a cubic TiMnRuSn(110) slab [#216] (6.5 Å film) was studied in LDA, where its electronic DOS in a window of about ±0.2 eV centered on the Fermi energy equals 0.915 states/eV per atom, its spin polarization near the Fermi level equals -46.12 % and its largest on-site spin moment equals 3.024 μ_B.
Within PBEsol, TaCu2 [Fd-3m] (+0.8% biaxial strain in the (110) plane) is found to have an electronic DOS in a window of about ±0.2 eV centered on the Fermi energy of 1.735 states/eV per atom, a strain energy per atom of 1.351 meV atom⁻¹ and a half-trace of the in-plane stress tensor (compression negative) of 2.072 GPa.
In the lab, CrPt3 (Pm-3m) shows an ordered moment of 2.88 μB (for Cr, polarized neutron diffraction). L12 CrPt3 [Pm-3m] was studied in HSE06, where its electronic DOS in a window of about ±0.2 eV centered on the Fermi energy equals 0.998 states/eV per atom, its spin polarization near the Fermi level equals 45.38 % and its largest on-site spin moment equals 3.484 μ_B.
Within r²SCAN, Mn2CoZn [F-43m] is found to have an electronic DOS in a window of about ±0.2 eV centered on the Fermi energy of 0.800 states/eV per atom, a mean Fermi speed of 1.776 10⁵ m/s, a spin polarization near the Fermi level of -27.95 % and a largest on-site spin moment of 3.426 μ_B.
cubic Gd3ScO [#221] (at 6 GPa) was studied in HISS (remark: not the ground state), where its electronic DOS in a window of about ±0.2 eV centered on the Fermi energy equals 0.417 states/eV per atom, its spin polarization near the Fermi level equals 21.05 % and its largest on-site spin moment equals 7.243 μ_B.
Within LDA, orthorhombic CoCu2Al [#47] is found to have an electronic DOS in a window of about ±0.2 eV centered on the Fermi energy of 0.499 states/eV per atom and a mean Fermi speed of 3.483 10⁵ m/s.
Within AM05+SOC, hexagonal TiBiTe2 [#187] is found to have an electronic DOS in a window of about ±0.2 eV centered on the Fermi energy of 0.766 states/eV per atom, a largest on-site spin moment of 0.225 μ_B and a largest orbital moment magnitude on any atom of 0.012 μ_B.
Within PBEsol, hexagonal MnCoP [#189] (on the lattice of MnRhP) is found to have an electronic DOS in a window of about ±0.2 eV centered on the Fermi energy of 0.584 states/eV per atom, a spin polarization near the Fermi level of -61.42 %, a Voigt–Reuss–Hill shear modulus of 63.77 GPa, an E_VRH of 152.6 GPa, an elastic stiffness c11 of 172.9 GPa and an elastic stiffness c12 of 39.20 GPa.
Within HSE06, rhombohedral Mg3Pt2In2 [#166] is found to have an electronic DOS in a window of about ±0.2 eV centered on the Fermi energy of 0.243 states/eV per atom, a Voigt–Reuss–Hill shear modulus of 27.85 GPa, an E_VRH of 76.03 GPa, an elastic stiffness c11 of 161.5 GPa, an elastic stiffness c12 of 120.9 GPa and an elastic stiffness c13 of 38.39 GPa.
Within r²SCAN, tetragonal Hf2ZrInC [#123] is found to have an electronic DOS in a window of about ±0.2 eV centered on the Fermi energy of 0.476 states/eV per atom, a ħω_p (directional average) of 3.383 eV, a ħω_p,ab of 3.246 eV, an intraband plasma frequency ωp (E ∥ c) of 3.641 eV, an orientationally averaged ρλ figure of merit of 18.50 10⁻¹⁶ Ω m² and a ρ0λ within the basal plane of 19.73 10⁻¹⁶ Ω m².
BaAg3Si [R3m] was studied in HSE12s, where its electronic DOS in a window of about ±0.2 eV centered on the Fermi energy equals 0.332 states/eV per atom.
Within TPSS, tetragonal ZrNbRe2 [#123] (+1.12% shear strain between [100] and [001]) is found to have an electronic DOS in a window of about ±0.2 eV centered on the Fermi energy of 0.599 states/eV per atom and a mean Fermi speed of 5.377 10⁵ m/s.
Within WC, HfPdCuGe2 [I-4m2] is found to have an electronic DOS in a window of about ±0.2 eV centered on the Fermi energy of 0.267 states/eV per atom.
Within r²SCAN, tetragonal HfAu2In [#123] is found to have an electronic DOS in a window of about ±0.2 eV centered on the Fermi energy of 0.609 states/eV per atom, a mean Fermi speed of 5.287 10⁵ m/s, a ħω_p (directional average) of 5.796 eV, a ħω_p,ab of 5.933 eV, an intraband plasma frequency ωp (E ∥ c) of 5.511 eV and an orientationally averaged ρλ figure of merit of 10.63 10⁻¹⁶ Ω m².
rhombohedral Zr3O [#167] (+1% biaxial strain in the (11-20) plane) was studied in vdW-DF2, where its electronic DOS in a window of about ±0.2 eV centered on the Fermi energy equals 0.496 states/eV per atom, its strain energy per atom equals 2.015 meV atom⁻¹ and its half-trace of the in-plane stress tensor (compression negative) equals 1.726 GPa.
Within PBEsol+D3(BJ), orthorhombic SiS [#36] (+2% biaxial strain in the (010) plane) (remark: doubtful: the cell's symmetry or starting geometry may have kept it from a lower structure) is found to have an electronic DOS in a window of about ±0.2 eV centered on the Fermi energy of 0.054 states/eV per atom, a strain energy per atom of 7.553 meV atom⁻¹ and a half-trace of the in-plane stress tensor (compression negative) of 2.119 GPa.
Within PBEsol, a tetragonal SrRhGa3(100) slab [#107] (13.0 Å film) (remark: doubtful: the cell's symmetry or starting geometry may have kept it from a lower structure) is found to have an electronic DOS in a window of about ±0.2 eV centered on the Fermi energy of 0.563 states/eV per atom.
Within HISS, tetragonal Sc5P4S [#139] (at 9 GPa) is found to have an electronic DOS in a window of about ±0.2 eV centered on the Fermi energy of 0.136 states/eV per atom.
tetragonal TiNb2Cr [#123] was studied in r²SCAN, where its electronic DOS in a window of about ±0.2 eV centered on the Fermi energy equals 1.379 states/eV per atom and its mean Fermi speed equals 3.531 10⁵ m/s.
Within BLYP, rhombohedral Ga4BAs3Sb2 [#160] (on the lattice of Al4BAs3Sb2) is found to have an electronic DOS in a window of about ±0.2 eV centered on the Fermi energy of 0.060 states/eV per atom.
rhombohedral Sb4AlN5 [#160] (on the lattice of In4AlN5) was studied in HSE06, where its electronic DOS in a window of about ±0.2 eV centered on the Fermi energy equals 0.272 states/eV per atom.
Within PBEsol+SOC, V2Mn3Si [R-3m] is found to have an electronic DOS in a window of about ±0.2 eV centered on the Fermi energy of 1.184 states/eV per atom, a largest on-site spin moment of 1.146 μ_B and a largest orbital moment magnitude on any atom of 0.001 μ_B.
Within vdW-DF-cx, monoclinic MnCo4Ni [#10] (on the lattice of MnCo4Pd) is found to have an electronic DOS in a window of about ±0.2 eV centered on the Fermi energy of 1.003 states/eV per atom, a spin polarization near the Fermi level of -58.95 % and a largest on-site spin moment of 3.241 μ_B.
hexagonal Hf4CuGeC2 [#187] was studied in r²SCAN (remark: doubtful: the average over energy may be far from the value at the Fermi level itself, and can even change the other way), where its electronic DOS in a window of about ±0.2 eV centered on the Fermi energy equals 0.444 states/eV per atom.